crystal & symmetry & case & method & remark & result & experiment \\
\hline
strontium manganese titanium oxide Sr3MnTi2O9 & P-3m1 & - & HSE & - & computed minimum direct band gap 3.44 eV & - \\
calcium yttrium antimonide CaY2Sb2 & P4/mbm & - & r2SCAN+rVV10 & - & shortest Y–Sb bond length 3.11 Å; shortest Ca–Sb bond length 3.15 Å & - \\
manganese rhodium arsenide Mn5Rh6As & Immm & - & r²SCAN & - & worst-axis ρ_0λ 21.5 ×10⁻¹⁶ Ω m²; transport spin polarisation 45 % & - \\
W2O3(PO4)2 & P2_1/m & - & r²SCAN & - & G-modulus 46.9 GPa; Young modulus 113 GPa; Poisson coefficient 0.20; ρ_calc 5.21 g/cc; incompressibility K 51.0 GPa; universal anisotropy 1.6 & - \\
CdZnPdF6 & P-31c & - & r²SCAN & - & in-plane (ab) electron effective mass 21 mₑ & - \\
La2Ni6B & R-3m & - & r²SCAN & - & absorptive part ε_2 of the interband dielectric function averaged from 800 to 2500 nm 34 & - \\
Cs2ZnCl4 & Pnma & (010) surface, ending in half a plane of Cl over Cs2ZnCl2 and 2 Cl & r2SCAN+rVV10 & - & position of filled surface states above the valence band edge 0.28 eV; isotropic part of the surface stress tensor (positive for tension) 0.0 N/m & - \\
Cs2PdSeS & Imm2 & - & r2SCAN+rVV10 & - & valence-band separation E_v1 − E_v2 0.45 eV & - \\
Sr2CaAlO4F & Fmmm & - & r²SCAN & - & maximum phonon frequency 839 1/cm; highest Γ-point LO phonon wavenumber 839 1/cm; mean vibrational frequency 312 1/cm; Debye temp. (from avg. phonon frequency) 598 K; largest gap in the vibrational density of states (VDOS) 153 1/cm; zero-point vibrational energy (ZPVE) 58.0 meV/atom & - \\
SrCuAs & P63/mmc & As vacancy & r2SCAN with HSE06 band edges & further charges may be stable & (0/+) CTL above the VBM 0.51 eV; (0/+) CTL below the CBM 0.03 eV & - \\
Fe4Ir2AlSi & P-4m2 & - & r²SCAN & - & elastic stiffness C11 345 GPa; elastic stiffness C12 84.9 GPa; elastic stiffness C13 193 GPa; elastic stiffness C33 232 GPa; elastic stiffness C44 130 GPa; elastic stiffness C66 26.7 GPa & - \\
CuInSe2 & P-4m2 & (101) surface, ending in Se over Se and CuIn & r2SCAN+rVV10 & - & WF 6.10 eV & CuInSe2 (chalcopyrite, I-42d): work function 5.2 eV \\
Tl3NbSe2S2 & Fmm2 & - & r2SCAN+rVV10 & - & mean Bader atomic volume of thallium 29.8 Å3; mean Bader atomic volume of niobium 14.9 Å3; mean Bader atomic volume of selenium 33.8 Å3; mean Bader atomic volume of sulfur 30.6 Å3 & - \\
hexagonal CuAlO2(10-10) grown on cubic MgAl2O4(100) & - & - & r2SCAN+rVV10 & - & shortest nearest-neighbor distance across the interface 1.81 Å & - \\
intermetallic Ti4Ag3 & I4/mmm & - & r²SCAN & - & mean Bader atomic volume of titanium 14.0 Å3; mean Bader atomic volume of silver 20.3 Å3 & - \\
cobalt tantalum oxide Co4Ta2O9 & P-3c1 & - & r2SCAN+U & - & G-modulus 60.0 GPa; Young modulus 162 GPa; Poisson coefficient 0.35; ρ_calc 7.50 g/cc; incompressibility K 179 GPa; universal anisotropy 0.42 & bulk modulus 170.6 GPa (equation-of-state fit to high-pressure cell volumes) \\